Calculated properties

Formula & Space group & Functional & Result & observed \\
\hline
omega-tantalum metal & - & DFT-PBEsol & cell volume per atom 18.0 Å³/atom & Ta (P-421m): volume = 18.44 Å³/atom (295 K, diffraction) \\
SbS$_2$ & No. 12 & DFT-HSE06 & high-frequency dielectric constant ε$_∞$ 10.0; refraction index 3.16; birefringence δ 0.908; reflectivity below the band gap 0.270; clamped-ion polarisability 12.9 Å³ per formula unit & - \\
KYb(C$_2$O$_4$)$_2$·4H$_2$O & No. 15 & r2SCAN+rVV10 & conduction-band density-of-states effective mass 22 m₀; conduction-band effective DOS at 300 K 2.6e+21 cm⁻³; separation between the lowest conduction band and the next one of the same spin 2.74 eV; hole effective mass 10 m₀; DOS effective mass m*$_{DOS}$ (holes) 8.8 m₀; valence band effective density of states N$_v$ at 300 K 6.6e+20 cm⁻³ & - \\
cubic BaF2 & Fm-3m & DFT-PBEsol & formation energy per atom -3.91 eV per atom & formation enthalpy = -1207.1 kJ/mol (298 K) \\
C$_{19}$H$_{16}$O & No. 9 & r2SCAN+rVV10 shifted to the HSE06 gap & refractive index n for 589 nm light polarised almost normal to the a–b plane 1.68; index of refraction along b at a wavelength of 589 nm 2.04; index of refraction at 589 nm along a principal axis tilted 4° from a 2.16 & - \\
NbVO$_5$(011) & No. 62 & r2SCAN+rVV10 & surface energy σ 0.64 J/m^2 & - \\
Al$_2$SnBr$_8$ & No. 12 & r2SCAN+rVV10 & hole effective mass m$_h$* at 2° from the (100) normal 1.3 m₀; hole effective mass along [010] 5.4 m₀; hole effective mass at 2 degrees from the crystallographic c direction 12 m₀ & - \\
La$_2$Pd$_4$GaAs$_3$ & No. 115 & DFT-r2SCAN & unscreened Drude plasma energy 4.07 eV; minimum unscreened ħω_p over polarizations 3.36 eV; lowest plasmon frequency 13.16 eV; total solar absorptance of an opaque surface 47 %; T$_{vis}$ of a 10 nm film 34 %; spectral width of the indefinite-permittivity range 0.00 eV & - \\
C$_{11}$H$_{17}$N$_3$O$_3$ & No. 7 & DFT-HSE06 & computed direct band gap 4.42 eV; computed E$_{gap}$ with SO coupling 4.22 eV & - \\
TlNiTc$_2$O$_8$ & No. 12 & DFT-HSE06 & largest sphere-integrated Ni moment magnitude 1.66 μ_B; largest sphere-integrated Tc moment magnitude 0.20 μ_B & - \\
Ni$_3$RhGa$_4$ & No. 123 & DFT-PBEsol & formation energy per atom -0.47 eV per atom & - \\
BiSc$_2$NbO$_8$ & No. 65 & DFT-r2SCAN & energy separation between the two highest valence bands 0.51 eV & - \\
Ba2Ag2HfSe5 & C2/m & r2SCAN and r2SCAN+rVV10 & high-frequency dielectric constant ε$_∞$ 8.14; vibrational part of the static dielectric constant 25.4; refraction index 2.85; birefringence δ 0.390; reflectivity below the band gap 0.231; clamped-ion polarisability 44.3 Å³ per formula unit & - \\
Cs$_2$AgAs & No. 63 & optB88-vdW & orientationally averaged effective hole mass (harmonic average) 1.124 m₀ & - \\
MgCo2V2O8 & C2/m & r2SCAN+U and HSE06 & static dielectric constant ε$_0$ 9.4 & MgCo2V2O8 (Cmce): static permittivity = 9.4 (ceramic, at microwave frequency) \\
pyrochlore Bi$_2$Ru$_2$O$_7$(100) deposited on tetragonal CaHCl(001) & - & r2SCAN+rVV10 & shortest interfacial contact distance 2.47 Å; interface dipole Δ -0.187 eV & - \\